First-principles data

compound  space group  system  observed  theory  remark  result
titanium disulfide  No. 186  atomically thin sheet, 3 ML  TiS2 (P-3m1): band gap 1.0 eV (film, 1 layer, ARPES)  HSE06+D3  -  theoretical energy gap 0.61 eV
MgZn7O8  Cm  neutral Zn vacancy (site 5 of 7), 32-atom cell  -  PBEsol  doubtful: the moment doesn't fit the electron count, so bands are partly filled on this k-mesh  net μ_spin per cell 1.703 μB; max. atomic spin moment m_s 0.342 μB
Sn2ScLa2  No. 71  -  -  HSE06  -  atomic volume 30.6 Å³ per atom
Sr2MgWO6  I4/m  O vacancy, site 8h at 0.22 0.29 0  -  DD-RSH-CAM  further charges may be stable  (+/2+) charge transition level above the VBM 4.40 eV; (+/2+) charge transition level below the CBM 1.35 eV; (0/+) charge transition level above the VBM 4.68 eV
Cs3La3UTe8  R-3m  -  -  r2SCAN+rVV10  -  magnetisation μ_0M 0.035 T
BaFeB2O6  No. 2  -  -  r2SCAN+U  -  electron effective mass m_e* at 13° to [10−1] 4.3 m0; electron effective mass m_e* (16° off the b-axis) 5.7 m0; electron effective mass m_e* at 22° to [111] 15 m0
Ta2NiSe5  Cmcm  -  -  r2SCAN+rVV10  -  ρ 7.65 g/cm^3; formation energy with respect to competing phases -25 meV atom⁻¹; atomization energy per atom 5.22 eV/atom; density of states at the Fermi level 0.18 per eV per atom
sphalerite-type cadmium selenide  -  -  CdSe (P63mc): volume 28.05 Å³/atom (diffraction)  OFR2  -  atomic volume 28.2 Å³ per atom
Ga2BaGeTe5  No. 2  -  -  r²SCAN  -  E_form -0.71 eV/atom
AuYSrS3  No. 11  -  -  r²SCAN  -  hole mass along the b-axis 0.23 m0; hole effective mass along the a axis 1.2 m0; m_h* (⊥ ab plane) 6.2 m0
Ru2Sr2BP2  No. 12  -  -  r²SCAN  metallic, and in good metals electrons carry most of the heat  K/μ 1.91; longitudinal elastic wave velocity (v_l) 5.16 km/s; transverse elastic wave velocity v_t 2.86 km/s; mean sound speed 3.19 km/s; characteristic Debye temperature Θ 353 K; minimum lattice thermal conductivity κ_min 0.83 W/(m·K)
cubic Xe(100)/cubic YPtSb(100)  -  -  -  r2SCAN+rVV10  -  W_sep 0.222 J m-2; smallest cross-interface atomic separation 3.21 angstrom; potential step due to the interface dipole -0.699 eV
lead diselenide  No. 205  -  -  r2SCAN with spin–orbit coupling  -  split-off energy Δ_so 0.23 eV; energy separation of the spin-split valence bands 0.00 meV; valence-band linear Rashba/Dresselhaus spin-splitting coefficient 0.00 eV Å; spin-splitting energy ΔE (CB) 0.00 meV; CB spin-splitting coefficient α 0.00 eV Å
AlCu2 (001) surface  No. 63  thickness t = 6.4 Å  -  r²SCAN  -  surface energy γ 1.33 J m-2
SnGa2MgN4  No. 121  -  -  r²SCAN  -  upper limit of the phonon spectrum 720 1/cm; maximum ω_LO(Γ) 720 1/cm; ⟨ω_ph⟩ 405 1/cm; θ_D (from mean phonon frequency) 777 K; largest frequency gap in the phonon band structure 144 1/cm; ZPE 75.3 meV atom⁻¹
Sn2Ca5  No. 72  -  -  r²SCAN  -  average atomic basin volume of calcium from Bader analysis 19.9 Å³; average atomic basin volume of tin from Bader analysis 62.7 Å³
Ge5Te4Se  No. 139  free carriers (electrons)  -  r2SCAN with spin–orbit coupling  The undoped crystal's own electrons and holes change the coefficient by 10 μV/K or more up to 10¹⁹ per cm³ at 300 K, up to 10²⁰ at 600 K and up to 10²⁰ at 900 K, and the second set's often at heavier doping and lower temperature too. Those values, of which some even have their sign reversed, hang on the gap, and on giving electrons and holes the same relaxation time. r2SCAN usually makes a gap too narrow. HSE06 gives these bands a gap of 0.25 eV  Seebeck coefficient α for a doping density of 1e+18/cm³ at 900 K 77 μV K⁻¹; Seebeck coefficient α for a doping density of 1e+20/cm³ at 900 K -92 μV K⁻¹; Seebeck coefficient α for a doping density of 1e+21/cm³ at 900 K -146 μV K⁻¹
MgHgS2  P-4m2  (001) surface  -  r2SCAN+rVV10  -  surface electron affinity (semilocal DFT) 4.70 eV; surface semilocal IP 6.21 eV
Al2Te5  No. 12  -  -  r2SCAN+rVV10  -  number of 3p electrons per aluminum atom in filled states 1.8; number of 5s electrons per tellurium atom in filled states 1.8; centroid of the occupied Te 5s PDOS (E_VBM = 0) -10.92 eV; number of 5p electrons per tellurium atom in filled states 4.2; centroid of the occupied Te 5p PDOS (E_VBM = 0) -2.63 eV
Ga2Pt2O7  No. 10  -  -  Boltzmann equation in the hybrid HSE06  -  κ_C/(κ_P + κ_C) at 300 K (phonon BTE, HSE06) 3.99 %; lattice thermal conductivity anisotropy κ_max/κ_min at 300 K (HSE06) 3.2; smallest principal value of the lattice thermal conductivity tensor at 300 K (HSE06) 7.06 W/(m·K); mean fractional phonon linewidth ⟨Γ/ω⟩ at T = 300 K from HSE06 1.2 %; mean phonon thermal conductivity at 300 K from Boltzmann transport with the HSE06 hybrid functional 12.67 W/(m·K)
Ba2AuZnSn2  P-6m2  -  -  r²SCAN  -  principal EFG component V_zz at the Ba site -3.63 ×10²¹ V/m²; asymmetry parameter of the electric field gradient at Ba 0.00; magnitude of the Ba quadrupole coupling constant 20.7 MHz; highest-frequency Ba NQR line 10.3 MHz; principal EFG component V_zz at the Zn site 8.74 ×10²¹ V/m²; asymmetry parameter of the electric field gradient at Zn 0.00
crystalline NbTaC2 gate on amorphous HfO2, with 7 O/nm² at the interface  -  -  -  r2SCAN with HSE06 band edges  a learned potential made the glass; doubtful  p-type SBH 3.755 eV
BiMnVO5  P-1  -  -  r2SCAN+U shifted to the HSE06 gap  -  RI at 589 nm (17° from the c axis) 2.31; refractive index at 589 nm for light polarized at 33° to a 2.49; refractive index for 589 nm light polarised at an angle of 27° to the b-axis 2.68
TiAl3Mg2S8  No. 166  -  -  r²SCAN  -  B_0 86 GPa